Experimental results

Fe4O5 (Cmcm, 36 atoms per cell, X-ray powder diffraction) by measurement -> unit-cell volume 357 Å³
Sr2In2O5 (Ima2, Z = 4, diffraction) by measurement -> unit-cell volume 556.7 Å³